Calculated properties

* Ca$_4$TiN$_4$ [P$\bar{1}$], uniaxial strain ∥ [001]: -3%: DFT-PBEsol atomic volume 15 Å³ per atom [experiment: unstrained Ca4TiN4 (P-1): volume = 15.77 Å³/atom (diffraction)]
* AgNa$_2$YCl$_6$ [R3]: PET-OMAD-S (machine-learned potential) atomic volume 25 Å³ per atom
* beta-GaN: HSE06+D3 atomic volume 11 Å³ per atom [experiment: GaN (P63mc): volume = 11.52 Å³/atom (diffraction)]
* InAl$_2$NP$_2$ [Imm2]: DFT (LDA) atomic volume 18 Å³ per atom
* Hg$_8$S$_6$TeSe [Pm]: DFT (LDA) atomic volume 26 Å³ per atom
* Nb2ZnC [P63/mmc], +2% biaxial strain in the (10-10) plane: DFT-HSE06 atomic volume 15 Å³ per atom
* MgNi$_2$Ge [Cmcm]: DFT-r2SCAN atomic volume 14 Å³ per atom
* Zr [Fm$\bar{3}$m]: N12 atomic volume 23 Å³ per atom [experiment: Zr (Im-3m): volume = 23.72 Å³/atom (diffraction)]
* LaMg$_2$Ga$_6$ [P6/mmm]: DFT-r2SCAN atomic volume 21 Å³ per atom
* CoAg$_6$Al [P4/mmm]: DFT-PBEsol (remark: not the ground state) atomic volume 16 Å³ per atom
* sellaite (MgF$_2$): optB86b-vdW atomic volume 11 Å³ per atom [experiment: volume = 10.73 Å³/atom (diffraction)]
* Ti$_4$Fe$_8$GeSi$_3$ [R$\bar{3}$m]: DFT-r2SCAN atomic volume 11 Å³ per atom
* Mn5ZnGa4 [P-1]: DFT-r2SCAN atomic volume 14 Å³ per atom
* Zr2CrAg [Fm-3m]: DFT-r2SCAN atomic volume 20 Å³ per atom
* TaBr$_2$Cl$_2$ [Immm]: r2SCAN+rVV10 atomic volume 27 Å³ per atom
* Ga$_4$N$_2$PAs [Amm2]: MS1 atomic volume 16 Å³ per atom
* hexagonal GeSb$_2$Te$_4$ [R$\bar{3}$m]: r2SCAN+rVV10 atomic volume 31 Å³ per atom
* KMoCl5 [C2/c]: r2SCAN+U+rVV10 atomic volume 28 Å³ per atom
* YB [P63/mmc]: r2SCAN+rVV10 atomic volume 17 Å³ per atom
* USeF [P$\bar{6}$m2]: DFT-r2SCAN atomic volume 20 Å³ per atom
* monoclinic SiAs [C2/m], at 6 GPa: DFT (LDA) atomic volume 19 Å³ per atom
* SrCaNiGa [R3m]: r2SCAN+rVV10 atomic volume 29 Å³ per atom
* La$_2$Ni$_2$GeSi [P$\bar{6}$m2]: DFT-r2SCAN atomic volume 21 Å³ per atom
* KSrRhH$_6$ [F$\bar{4}$3m], biaxially strained by +3% in the (110) plane: r2SCAN+D3(BJ)-ATM atomic volume 13 Å³ per atom
* NaLa$_2$C$_3$O$_9$F [P$\bar{6}$m2]: r2SCAN+D3(BJ) atomic volume 12 Å³ per atom
* Cu$_6$Zn$_3$Si [P2$_1$/m]: DFT-r2SCAN atomic volume 12 Å³ per atom
* Mn$_2$CoAl [F$\bar{4}$3m], biaxially strained by +1.5% in the (110) plane: N12 (remark: doubtful) atomic volume 11 Å³ per atom
* Na3Mg3Hf7TaN14 [R3]: DFT-r2SCAN atomic volume 11 Å³ per atom
* C14 TaCo2 [P63/mmc], +4.5% uniaxial strain along [11-20]: SevenNet-l3i5 (machine-learned potential) atomic volume 13 Å³ per atom [experiment: unstrained TaCo2 (Fd-3m): volume = 12.59 Å³/atom (diffraction)]
* c-BN: AFQMC atomic volume 6 Å³ per atom [experiment: volume = 5.91 Å³/atom (diffraction)]
* Co$_2$NiGa [P4/mmm]: MS-B86bl atomic volume 11 Å³ per atom
* CaZrTeO$_6$ [P312]: PET-OMat-S (machine-learned potential) atomic volume 14 Å³ per atom